AlCuSi (F-43m, No. 216); r2SCAN; electrons per atom (filled shells, Cu 3d) 9.6; band centre from the Fermi level (filled shells, Cu 3d) -5.04 eV; electrons per atom (filled shells, Al 3p) 2.1; band centre from the Fermi level (filled shells, Al 3p) -5.24 eV; electrons per atom (filled shells, Si 3p) 3.1; band centre from the Fermi level (filled shells, Si 3p) -4.21 eV
Ca2RuO4 (dicalcium ruthenate) (Pbca, No. 61); r2SCAN shifted to the HSE06 gap; refractive index at long wavelengths 2.39; electronic permittivity 5.72; refractive index at 589 nm 3.26; birefringence at long wavelengths 0.247; birefringence at 589 nm 1.202; onset of direct absorption at 1 per μm 2.09 eV
YSn (Cmcm); r2SCAN; resistivity times mean free path along worst axis 36.1 ×10⁻¹⁶ Ω m²; spin polarisation of current -1 %
Zr4Si2CN (P-3m1, No. 164), at the lattice parameters of Ti4Si2CN; HSE06; lowest optical phonon at the zone centre (negative if imaginary) 122.5 cm⁻¹
Al4Co2Fe (I4/mmm, No. 139); r2SCAN (remark: doubtful); elastic constant C13 78.29 GPa; elastic constant C33 230.9 GPa; elastic constant C44 118.2 GPa; largest spin moment on one atom 1.452 μB; Poisson's ratio (Hill average) 0.192; longitudinal speed of sound in a polycrystal 7.273 km/s
epsilon-bismuth(III) oxide (Pccn, No. 56), +1% axial strain in the [100] direction; SevenNet-0+D3(BJ) (machine-learned potential); volume 17.3 Å³ per atom; vs measured: unstrained Bi2O3 (Pccn): volume = 17.62 Å³/atom (293 K, diffraction)
SnCuU (P6_3/mmc, No. 194), biaxially strained by +3% in the (0001) plane, cell otherwise fixed; PBEsol; density of states within about 0.2 eV of the Fermi level 1.363 states/eV per atom; spin polarisation near the Fermi level 42.64 %; largest spin moment on one atom 2.161 μB; energy relative to the unstrained cell 25.84 meV/atom; mean in-plane stress, positive in tension 6.662 GPa
Rb3VTe2Se2 (Fmm2); r2SCAN+rVV10; hole mass (along b) 0.61 m_e; hole mass (along c) 1.1 m_e; hole mass (along a) 2.9 m_e